DFT results

Task: estimate the r²SCAN result for SrLa2Zn3 (space group P4/mmm).
Answer: formation energy relative to the convex hull 27 meV atom⁻¹, cohesive energy per atom 2.63 eV atom⁻¹, N(EF) 0.72 per eV per atom, Sommerfeld parameter γ from the bare DOS at EF 10.20 mJ/(mol K²) and D_calc 5.68 g/cm^3

Task: estimate the PBEsol+DMFT result for Pd₄Ni (space group I4/mmm).
Answer: electronic heat capacity coefficient 43.055 mJ/(mol K²)

Task: estimate the r²SCAN result for Ca₂Ir₂Pt (space group Immm).
Answer: formation energy relative to the convex hull 81 meV atom⁻¹, cohesive energy per atom 5.45 eV atom⁻¹, N(EF) 0.39 per eV per atom, Sommerfeld parameter γ from the bare DOS at EF 4.55 mJ/(mol K²), D_calc 10.58 g/cm^3 and energy of formation including the spin-orbit interaction -0.618 eV atom⁻¹

Q: What does PBEsol+DMFT give for CoIn₂ (space group Fm3̄m) (lattice fixed to that of PdIn₂)?
A: The electronic heat capacity coefficient is 12.255 mJ/(mol K²).

Q: What does PBEsol+DMFT give for IrPtCo₆Si₄ (space group Pm)?
A: The electronic heat capacity coefficient is 49.91 mJ/(mol K²).

Q: What does PBEsol+DMFT give for niobium(IV) sulfide (NbS2) (space group R3̄m)?
A: The electronic heat capacity coefficient is 5.127 mJ/(mol K²).
Experimentally, NbS2 (2H, P63/mmc) has a Sommerfeld coefficient of 18 mJ/(mol K²) (approximate value).

Q: What does r²SCAN give for Hf4Co7Ge6 (space group Im-3m)?
A: The heat capacity Cv at 50 K is 90 J/(mol K), the heat capacity Cv at 100 K is 240 J/(mol K), the heat capacity Cv at 200 K is 360 J/(mol K), the heat capacity Cv at 298 K is 393 J/(mol K), the heat capacity Cv at 600 K is 416 J/(mol K) and the heat capacity Cv at 1000 K is 422 J/(mol K).

Q: What does r²SCAN give for Sc₄Pt₃Ag (space group R3̄m)?
A: The formation energy relative to the convex hull is 5 meV atom⁻¹, the cohesive energy per atom is 5.57 eV atom⁻¹, the N(EF) is 0.60 per eV per atom, the Sommerfeld parameter γ from the bare DOS at EF is 11.28 mJ/(mol K²), the D_calc is 9.98 g/cm^3 and the energy of formation including the spin-orbit interaction is -1.054 eV atom⁻¹.

Q: What does r²SCAN give for Ti₅Ru₃ (space group P4/mmm)?
A: The formation energy relative to the convex hull is 8 meV atom⁻¹, the cohesive energy per atom is 5.93 eV atom⁻¹, the N(EF) is 0.65 per eV per atom, the Sommerfeld parameter γ from the bare DOS at EF is 12.32 mJ/(mol K²) and the D_calc is 7.53 g/cm^3.

Task: estimate the GGA-PBEsol result for Hf3SnO8 (space group P-43m).
Answer: minimum optical phonon frequency ω_min at the Γ point (imaginary modes negative) 115.2 1/cm, directionally averaged linear coefficient of thermal expansion (CTE) at 300 K 7.265 ppm/K, thermodynamic Grüneisen parameter γth at 300 K 1.802, isobaric heat capacity at 300 K 229.8 J/(mol K) and entropy at 298.15 K 233.3 J/(mol K)
In experiments on Hf3SnO8 (alloy, Pbcn), the linear thermal expansion coefficient is 4 10⁻⁶/K (303 to 1073 K, approximate mean over 30 to 800 degC).

Q: What does r²SCAN give for MgCo₆AsP₃ (space group P6̄m2)?
A: The formation energy relative to the convex hull is 90 meV atom⁻¹, the cohesive energy per atom is 4.33 eV atom⁻¹, the N(EF) is 0.41 per eV per atom, the Sommerfeld parameter γ from the bare DOS at EF is 10.6 mJ/(mol K²) and the D_calc is 7.10 g/cm^3.

Q: What does r²SCAN give for AgGa₅S₈ (space group P4̄2m)?
A: The vibrational entropy at 50 K is 49 J/(mol K), the vibrational entropy at 100 K is 137 J/(mol K), the vibrational entropy at 200 K is 295 J/(mol K), the vibrational entropy at 298 K is 413 J/(mol K), the vibrational entropy at 600 K is 643 J/(mol K) and the vibrational entropy at 1000 K is 818 J/(mol K).

Q: What does r²SCAN give for La₂Ag₄Ga₃Sn (space group P4̄m2)?
A: The formation energy relative to the convex hull is 85 meV atom⁻¹, the cohesive energy per atom is 3.53 eV atom⁻¹, the N(EF) is 0.51 per eV per atom, the Sommerfeld parameter γ from the bare DOS at EF is 12.0 mJ/(mol K²), the D_calc is 7.84 g/cm^3 and the energy of formation including the spin-orbit interaction is -0.422 eV atom⁻¹.

Task: estimate the PBEsol+DMFT result for WC-type vanadium(III) nitride (VN).
Answer: electronic heat capacity coefficient 0.518 mJ/(mol K²)
In the lab, VN (B1, Fm-3m) shows a Sommerfeld coefficient of 8.6 mJ/(mol K²) (low-temperature specific heat).

Q: What does PBEsol+DMFT give for the (101̄0) surface of Hf₃RhAu₂Al₃ (space group P6̄2m) (slab thickness = 5.8 Å)?
A: The electronic heat capacity coefficient is 17.073 mJ/(mol K²).

Task: estimate the PBEsol+DMFT result for HfTaNb (space group P4/nmm).
Answer: electronic heat capacity coefficient 12.879 mJ/(mol K²)